{"compound": "Mg₂ZnS₃", "space_group": "No. 164", "method": "DFT-r2SCAN", "volume [Å³ per atom]": 17}
{"compound": "LaY₃O₆", "space_group": "No. 206", "method": "DFT-r2SCAN", "elastic constant (C11) [GPa]": 206, "elastic constant (C12) [GPa]": 111, "elastic constant (C44) [GPa]": 68.0}
{"compound": "GaAlO₃", "space_group": "No. 161", "method": "DFT-HSE06", "theoretical band gap [eV]": 5.9, "experiment": "GaAlO3 (alloy, R-3c): band gap = 6.45 eV (film, XPS energy-loss onset)"}
{"compound": "RaGa(BO₃)F₂", "space_group": "No. 176", "method": "DFT-r2SCAN", "energy above hull [meV/atom]": 0.0, "cohesive energy [eV/atom]": 5.63, "density [g/cm³]": 6.23, "formation energy with spin-orbit coupling [eV/atom]": -3.028}
{"compound": "C32H16CuF12N8Sb2", "space_group": "P-1", "method": "r2SCAN+rVV10", "spin polarisation of current [%]": -61}
{"compound": "MoVS₄", "space_group": "No. 8", "system": "ultrathin sheet, 1 monolayer", "method": "DFT-r2SCAN", "density of states within about 0.2 eV of the Fermi level [states/eV per atom]": 0.473}
{"compound": "Nb₅Ir₄Au", "space_group": "No. 123", "method": "DFT-r2SCAN", "theoretical band gap with spin-orbit coupling [eV]": 0.00}
{"compound": "Ba₃V₄O₁₃", "space_group": "No. 15", "method": "DFT-r2SCAN", "mean electron mass [electron masses]": 31.00}
{"compound": "ScTiO₃", "space_group": "No. 148", "method": "r2SCAN+U", "energy of formation [eV per atom]": -3.5}
{"compound": "Ti₄ZnGe₇", "space_group": "No. 119", "method": "DFT-r2SCAN", "mean Bader charge (Ti) [e]": 1.29, "mean Bader charge (Zn) [e]": -0.05, "mean Bader charge (Ge) [e]": -0.73}
{"compound": "K2VS2F", "space_group": "P-3m1", "method": "DFT-r2SCAN", "energy of formation [eV per atom]": -1.9}
{"compound": "Mn₆GeSi", "space_group": "No. 123", "method": "DFT-r2SCAN", "states at the Fermi level per eV per atom of its element (Mn 3d)": 0.52, "states at the Fermi level per eV per atom of its element (Ge 4s)": 0.015, "states at the Fermi level per eV per atom of its element (Ge 4p)": 0.16, "states at the Fermi level per eV per atom of its element (Si 3p)": 0.17}
{"compound": "Cs₂RhAgH₆", "space_group": "No. 164", "method": "DFT-r2SCAN", "hole mass (in the ab plane) [m_e]": 5.3, "hole mass (along c) [m_e]": 1.1}
{"compound": "V2RuGa", "space_group": "F-43m", "method": "r2SCAN + spin-orbit coupling", "orbital moments (spins along a, Ru) [μB]": 0.007}
{"compound": "cubic zirconia (110) (distorted by relaxation) grown on fcc aluminum (110), which rearranged", "method": "r2SCAN+rVV10", "remark": "an idealized interface; this method failed its lab check", "inverse interface capacitance with frozen ions [m²/F]": -1.2, "added equivalent oxide thickness with frozen ions [Å]": -0.4}
{"compound": "MoPd₉Cu₂", "space_group": "No. 123", "method": "DFT-r2SCAN", "electrons per atom (filled shells, Mo 4d)": 5.0, "band centre from the Fermi level (filled shells, Mo 4d) [eV]": -3.17, "electrons per atom (filled shells, Pd 4d)": 9.3, "band centre from the Fermi level (filled shells, Pd 4d) [eV]": -2.90, "electrons per atom (filled shells, Cu 3d)": 9.8, "band centre from the Fermi level (filled shells, Cu 3d) [eV]": -2.03}
{"compound": "Ba4Bi2O", "space_group": "I4mm", "method": "HSE06 + spin-orbit coupling", "undoped conductivity over relaxation time (300 K) [×10¹⁸ per Ω m s]": 8.3e-05, "undoped conductivity over relaxation time (600 K) [×10¹⁸ per Ω m s]": 0.024, "undoped conductivity over relaxation time (900 K) [×10¹⁸ per Ω m s]": 0.20}
{"compound": "InGaZnO₄", "space_group": "No. 10", "system": "(Fᵢ + F_O) complex, ordered alloy", "method": "DFT-HSE06", "remark": "F_i can rearrange into a lower defect", "binding energy (positive if they attract) (F_O(+1) + F_i(0) → F_O–F_i(+1)) [eV]": 0.45, "binding energy (positive if they attract) (F_O(+1) + F_i(-1) → F_O–F_i(0)) [eV]": 0.88}
{"compound": "C₂₂H₂₀N₂O₁₈U₂", "space_group": "No. 2", "method": "r2SCAN+rVV10", "electrons per atom (filled shells, U 5f)": 2.6, "band centre from the valence band top (filled shells, U 5f) [eV]": -1.82, "electrons per atom (filled shells, C 2p)": 2.5, "band centre from the valence band top (filled shells, C 2p) [eV]": -5.24, "electrons per atom (filled shells, O 2p)": 4.6, "band centre from the valence band top (filled shells, O 2p) [eV]": -3.11}
{"compound": "Ge₄SiS₆", "space_group": "No. 9", "method": "r2SCAN+rVV10", "nearest neighbours (Si–S) [Å]": 2.11, "nearest neighbours (Ge–S) [Å]": 2.27}
{"compound": "AgMg₂InTe₄", "space_group": "No. 121", "system": "Fe_Mg, at the chemical potential limit most favorable to the defect", "method": "r2SCAN+rVV10 with HSE06 band edges", "formation energy with Fermi level at valence band top (charge +1) [eV]": -0.13, "formation energy with Fermi level at valence band top (charge 0) [eV]": 0.42, "formation energy with Fermi level at valence band top (charge -1) [eV]": 2.17, "formation energy with Fermi level at valence band top (charge -2) [eV]": 4.95}
{"compound": "CsRb₅Au₂C₈N₈", "space_group": "No. 1", "method": "DFT-r2SCAN", "volume [Å³ per atom]": 23}
{"compound": "Bi₂SeS₂", "space_group": "No. 71", "method": "HSE06 + spin-orbit coupling", "undoped conductivity over relaxation time (c, 300 K) [×10¹⁸ per Ω m s]": 0.00026, "undoped conductivity over relaxation time (c, 600 K) [×10¹⁸ per Ω m s]": 0.047, "undoped conductivity over relaxation time (c, 900 K) [×10¹⁸ per Ω m s]": 0.39}
{"compound": "BaSr₃O₃", "space_group": "No. 44", "method": "DFT-PBEsol", "energy of formation [eV per atom]": -2.2}
{"compound": "YAgS₂", "space_group": "No. 156", "system": "conduction electrons", "method": "r2SCAN + spin-orbit coupling", "highest power factor over relaxation time (300 K) [×10¹⁰ W/(m K² s)]": 20, "highest power factor over relaxation time (600 K) [×10¹⁰ W/(m K² s)]": 60, "highest power factor over relaxation time (900 K) [×10¹⁰ W/(m K² s)]": 93}
{"compound": "SnTa₃S₈", "space_group": "No. 186", "method": "DFT-r2SCAN", "states at the Fermi level per eV per atom of its element (Sn 5s)": 0.12, "states at the Fermi level per eV per atom of its element (Sn 5p)": 0.090, "states at the Fermi level per eV per atom of its element (Ta 5d)": 0.90, "states at the Fermi level per eV per atom of its element (S 3p)": 0.13}
{"compound": "CsK₃U₂Te₆", "space_group": "No. 12", "method": "DFT-HSE06", "theoretical band gap [eV]": 1.9}
{"compound": "niobium (110)/lanthanum scandate (100) interface", "method": "r2SCAN+rVV10 with HSE06 band edges", "electron barrier [eV]": 1.33}
{"compound": "Fe₄Nb₂O₉", "space_group": "No. 9", "method": "r2SCAN+U", "bulk over shear modulus": 3.49, "longitudinal sound speed [km/s]": 6.47, "transverse sound speed [km/s]": 2.95, "mean sound speed [km/s]": 3.32, "Debye temperature [K]": 441, "minimum lattice thermal conductivity [W/(m K)]": 1.4}
{"compound": "AgC5N6H3", "space_group": "P21/c", "system": "-1.2% uniaxial strain along [001]", "method": "DFT-r2SCAN", "lowest optical phonon at the zone centre (negative if imaginary) [cm⁻¹]": 17.32, "mean electronic relative permittivity": 3.591, "long-wavelength refractive index (mean over directions)": 1.895}
{"compound": "BaSrScFeO₆", "space_group": "No. 216", "method": "DFT-HSE06", "remark": "not the ground state", "Poisson's ratio (Hill average)": 0.242, "longitudinal speed of sound in a polycrystal [km/s]": 7.166, "transverse speed of sound in a polycrystal [km/s]": 4.180, "elastic Debye temperature [K]": 598.7}
{"compound": "GaAl₅As₄Sb₂", "space_group": "No. 156", "system": "sheared by +1.8% between the [0001] and [11̄00] axes", "method": "MACE-MPA-0 (machine-learned potential)", "energy relative to the unstrained cell [meV/atom]": 0.651, "shear stress [GPa]": 0.455}